Simulation summary

[DFT-r2SCAN] ordered PtIn0.5Ga0.5 [P21/m, #11]: ΔE_hull = 0.0 meV/atom, cohesive energy per atom = 4.83 eV atom⁻¹, DOS at E_F = 0.24 per eV per atom, unrenormalized Sommerfeld coefficient γ_0 = 1.14 mJ/(mol K²), crystallographic density D_x = 13.04 g/cm^3, energy of formation including the spin-orbit interaction = -0.649 eV atom⁻¹
[DFT-r2SCAN] RuSn [Pm-3m, #221]: heat capacity at 300 K under constant pressure = 48.60 J/(mol K), S_298.15 = 68.10 J/(mol K)
[r2SCAN+U+rVV10] KTl2NiBr6 [P21/c]: ΔE_hull = 92 meV/atom, DOS at E_F = 0.52 per eV per atom, unrenormalized Sommerfeld coefficient γ_0 = 12.3 mJ/(mol K²), crystallographic density D_x = 5.48 g/cm^3, energy of formation including the spin-orbit interaction = -0.886 eV atom⁻¹
[r2SCAN+rVV10] non-crystalline Si0.86Ti0.14O2 (remark: a learned potential made the glass; the cells have voids): vibrational entropy S_vib at 300 K = 1.77 k_B per atom, zero-point energy (ZPE) = 101 meV/atom
[PBEsol+DMFT] VPd2Ag [Cmmm, #65]: γ = 12.096 mJ/(mol K²)
[PBEsol+DMFT] RuRhNiAg [Cmm2, #35]: γ = 21.516 mJ/(mol K²)
[r2SCAN+rVV10] non-crystalline As49Se11Te40 (remark: a learned potential made the glass): vibrational entropy S_vib at 300 K = 5.38 k_B per atom, zero-point energy (ZPE) = 22.7 meV/atom
[r2SCAN+rVV10] Mg2Al2Se5 [P-3m1]: Cv (T = 50 K) = 59.4 J/(mol K), Cv (T = 100 K) = 127.8 J/(mol K), Cv (T = 200 K) = 186.3 J/(mol K), Cv (T = 298 K) = 205.2 J/(mol K), Cv (T = 600 K) = 219.6 J/(mol K), Cv (T = 1000 K) = 222.3 J/(mol K)
[DFT-r2SCAN] a-Co39Si5W56 (remark: a learned potential made the glass; some cells are partly ordered): vibrational entropy S_vib at 300 K = 4.08 k_B per atom, zero-point energy (ZPE) = 31.9 meV/atom
[DFT-r2SCAN] Zr2Nb [P4/nmm, #129]: ΔE_hull = 65 meV/atom, cohesive energy per atom = 5.87 eV atom⁻¹, DOS at E_F = 1.40 per eV per atom, unrenormalized Sommerfeld coefficient γ_0 = 9.93 mJ/(mol K²), crystallographic density D_x = 7.08 g/cm^3
[PBEsol+DMFT] orthorhombic nickel monosilicide (NiSi) [Pnma, #62], +2% [100] uniaxial strain: γ = 1.202 mJ/(mol K²); vs observed: unstrained NiSi (Pnma): Sommerfeld coefficient = 1.73 mJ/(mol K²)
[PBEsol+DMFT] MgRuIrGe [F-43m]: γ = 2.928 mJ/(mol K²)
[PET-OMAD-S (machine-learned potential)] SnSi5 [Cmc21, #36]: lowest optical-branch frequency at the BZ center (negative for an imaginary mode) = 40.40 cm-1, mean linear thermal expansivity at 300 K = 1.411 ppm/K, Grüneisen coefficient at a temperature of 300 K = 0.188, heat capacity at 300 K under constant pressure = 126.60 J/(mol K), S_298.15 = 151.56 J/(mol K)
[DFT-r2SCAN] MgV2Ru3 [P4/mmm, #123]: ΔE_hull = 0.0 meV/atom, cohesive energy per atom = 5.35 eV atom⁻¹, DOS at E_F = 0.44 per eV per atom, unrenormalized Sommerfeld coefficient γ_0 = 6.18 mJ/(mol K²), crystallographic density D_x = 8.55 g/cm^3
[PET-MAD, harmonic, at constant volume, on a structure that the potential relaxed and DFT didn't] GaAl2BN4 [P21, #4]: lattice specific heat C_v at 298 K (harmonic phonons, ML potential) = 114.4 J/(mol K)
[r2SCAN+rVV10] AgAlTeSe [Cc, #9]: phonon entropy S_ph(50 K) = 31.6 J/(mol K), phonon entropy S_ph(100 K) = 69.2 J/(mol K), phonon entropy S_ph(200 K) = 122.8 J/(mol K), phonon entropy S_ph(298 K) = 158.8 J/(mol K), phonon entropy S_ph(600 K) = 226.0 J/(mol K), phonon entropy S_ph(1000 K) = 276.4 J/(mol K)
[DFT-r2SCAN] YAl2Sn [P4/mmm]: ΔE_hull = 94 meV/atom, cohesive energy per atom = 4.02 eV atom⁻¹, DOS at E_F = 0.48 per eV per atom, unrenormalized Sommerfeld coefficient γ_0 = 4.52 mJ/(mol K²), crystallographic density D_x = 5.09 g/cm^3, energy of formation including the spin-orbit interaction = -0.379 eV atom⁻¹
[DFT-r2SCAN] Er2Au2Sn [P42/mnm, #136] (remark: 4f levels left out): ΔE_hull = 38 meV/atom, DOS at E_F = 0.29 per eV per atom, unrenormalized Sommerfeld coefficient γ_0 = 3.35 mJ/(mol K²), crystallographic density D_x = 12.48 g/cm^3, energy of formation including the spin-orbit interaction = -0.943 eV atom⁻¹
[DFT-r2SCAN] Na2Ti3O7 [P21/m]: Cv (T = 50 K) = 32 J/(mol K), Cv (T = 100 K) = 96 J/(mol K), Cv (T = 200 K) = 185 J/(mol K), Cv (T = 298 K) = 229 J/(mol K), Cv (T = 600 K) = 277 J/(mol K), Cv (T = 1000 K) = 290 J/(mol K); vs observed: heat capacity = 229.5 J/(mol K) (monoclinic, 298.15 K)
[DFT-r2SCAN] Au-substituted Ni2In (5 of 16 Ni sites): ΔV/V on formation from the elements = -13.2 %, formation enthalpy = -0.0886 eV/atom, energy relative to competing phases = 0.073 eV/atom
[DFT-r2SCAN] CaZn10Ga2 [Fmmm]: ΔE_hull = 80 meV/atom, cohesive energy per atom = 1.85 eV atom⁻¹, DOS at E_F = 0.22 per eV per atom, unrenormalized Sommerfeld coefficient γ_0 = 6.9 mJ/(mol K²), crystallographic density D_x = 6.74 g/cm^3
[DFT-r2SCAN] AgZr6N4 [Cmcm, #63]: ΔE_hull = 37 meV/atom, cohesive energy per atom = 6.54 eV atom⁻¹, DOS at E_F = 0.39 per eV per atom, unrenormalized Sommerfeld coefficient γ_0 = 10.2 mJ/(mol K²), crystallographic density D_x = 7.36 g/cm^3
[PET-OMAD-S (machine-learned potential)] ordered Mg0.75Hg0.25S [P-43m, #215]: lowest optical-branch frequency at the BZ center (negative for an imaginary mode) = 49.76 cm-1, mean linear thermal expansivity at 300 K = 4.016 ppm/K, Grüneisen coefficient at a temperature of 300 K = 0.429, heat capacity at 300 K under constant pressure = 44.78 J/(mol K), S_298.15 = 61.42 J/(mol K)
[PBEsol+DMFT] PdNi5 [P-6m2, #187]: γ = 171.00 mJ/(mol K²)